First-principles data

hafnium vanadium nitride (HfV$_3$N$_4$) (P4/mmm) (with the lattice vectors of HfTi$_3$N$_4$) was studied in r2SCAN, where its D(E) averaged from about 0.2 eV below to about 0.2 eV above E$_F$ equals 0.673 states/eV per atom, its spin polarization near the Fermi level equals 63.34 % and its highest spin magnetic moment among all atomic sites equals 1.422 μB.

Within PBEsol, zincblende Si$_{0.5}$Ge$_{0.5}$ is found to have a bulk modulus K of 81 GPa.

GaBAsSb (R3m) was studied in PBEsol, where its bulk modulus K equals 83 GPa.

lithium copper phosphide (Li$_3$Cu$_2$P$_2$) (P3m1) was studied in r2SCAN, where its volume equals 15.0 Å^3/atom.

RbTaO2(OH)2 (P31m) was studied in GW (G0W0@r2SCAN), where its theoretical energy band gap equals 5.62 eV.

Within r2SCAN, intermetallic RhIrAl$_2$ (P4/mmm) is found to have a single-crystal elastic constant C13 of 175.8 GPa, a single-crystal elastic constant C33 of 342.9 GPa, a single-crystal elastic constant C44 of 132.0 GPa, a VRH Poisson's ratio of 0.291, a longitudinal wave speed c$_L$ in a polycrystal of 5.930 km s⁻¹ and a polycrystalline shear wave velocity of 3.220 km s⁻¹.

Within PBEsol, rocksalt CsCl is found to have a VRH Poisson's ratio of 0.304, a longitudinal wave speed c$_L$ in a polycrystal of 2.647 km s⁻¹, a polycrystalline shear wave velocity of 1.405 km s⁻¹ and a θ$_D$ from elastic constants of 135.5 K. Experiment gives CsCl (CsCl structure, Pm-3m) a longitudinal speed of sound of 2.839 km/s (polycrystal, derived from elastic constants and density, VRH average) and a transverse speed of sound of 1.585 km/s (polycrystal, derived from elastic constants and density, VRH average). Experiment gives CsCl (CsCl type, Pm-3m) a Debye temperature of 174 K (calorimetric). Experiment gives CsCl (Pm-3m) a Poisson's ratio of 0.264 (isotropic value compiled from measured elastic data).

Within the Bethe-Salpeter equation (on r2SCAN's bands), SrHF (F-43m) is found to have an E$_b$^BSE (lowest singlet exciton) of 1.704 eV, an energy offset ΔE of the lowest optically bright exciton from the lowest singlet state of 0.000 meV, a total oscillator strength of the lowest bright exciton of 6.30 per nm³, a f$_{osc}$ (first bright exciton, optimal polarization) of 6.3 per nm³ and an exciton singlet–triplet splitting of 440.1 meV.